crystal  symmetry  system  method  remark  result  lab value
SnZnEu  P63mc, no. 186  -  r2SCAN+rVV10  -  B0 53 GPa  -
NaGdRhH6  F-43m  -  r2SCAN  -  mean atomic volume 9.8 Å³/atom  -
VTiN  P4/nmm, no. 129  -  r2SCAN  -  magnetization M 0.00 μB/atom  -
NiP4  I41/a  -  r2SCAN  -  ρ 3.73 g cm⁻³; decomposition energy ΔEd (compound minus competing phases) 45 meV/atom; E_coh per atom 3.86 eV atom⁻¹; density of states at the Fermi level 0.01 per eV per atom  -
CoPS  Pmn21  -  r2SCAN  -  ρ 5.02 g cm⁻³; decomposition energy ΔEd (compound minus competing phases) -90 meV/atom; E_coh per atom 4.30 eV atom⁻¹  CoPS (pyrite-type derivative, tetragonal): density 5.08 g/cm³ (298 K, X-ray density)
InAg2Ti6  I4/mmm, no. 139  without spin polarization  r2SCAN  -  theoretical VBM–CBM gap 0.00 eV  -
CaSi2  P63/mmc, no. 194  -  r2SCAN+rVV10  -  magnetization M 0.00 μB/atom  -
NbTaY2O8  P2, no. 3  -  LDA  doubtful: it includes the strain energy of another functional's geometry  ΔHf -3.62 eV atom⁻¹  -
FeLa2O2S2  Ibam, no. 72  double counting: following, kelvin: 600  PBEsol+DMFT at 600 K, paramagnetic  -  paramagnetic DFT+DMFT gap 1.2 eV; max. long-lived local moment mz (DMFT, PM phase) 3.7 μ_B; largest unscreened (instantaneous) local moment along one axis within DMFT 3.74 μ_B  -
NiAs-type IrSn  P63/mmc  -  PBEsol  -  mean atomic volume 19.2 Å³/atom  volume 19.05 Å³/atom (diffraction)
RbAsH2  Pc, no. 7  -  PBEsol  -  ΔHf -0.22 eV atom⁻¹  -
Mn4Ni3CaO8  R-3m, no. 166  -  r2SCAN  -  ρ 5.64 g cm⁻³; decomposition energy ΔEd (compound minus competing phases) 152 meV/atom; E_coh per atom 4.97 eV atom⁻¹  -